First-principles data

DFT (r2SCAN) run on TaGe (#187) finished: theoretical Eg = 0.0 eV
r2SCAN+DMFT at 600 K with no U on the anions and a fixed double counting run on CsFe2GeAs (I4mm), double counting: fixed, bands: r2scan, kelvin: 600, wavelength: 5000 finished: PM-phase bandgap Eg in the DMFT calculation of optical spectra = 0.0 eV, DMFT reflectance at 5000 nm = 65 %, α_DMFT(λ = 5000 nm) = 15.8 per μm, optical spectral weight ratio SW_DMFT/SW_band (0.5 eV cutoff) = 69 %, flat-surface solar absorptivity calculated by DMFT = 58 %, DMFT luminous transmittance of a 10 nm thick metallic film = 44 %
DFT-PBEsol run on La2O3 (#62) finished: average volume per atom = 15 Å³/atom; vs measured: La2O3 (Ia-3): volume = 18.62 Å³/atom (diffraction)
HSE06 with spin–orbit coupling run on Ag3RbS2 (#12), hole transport finished: (PF/τ)_max (300 K) = 11 ×10¹⁰ W/(m K² s), (PF/τ)_max (600 K) = 22 ×10¹⁰ W/(m K² s), (PF/τ)_max (900 K) = 34 ×10¹⁰ W/(m K² s)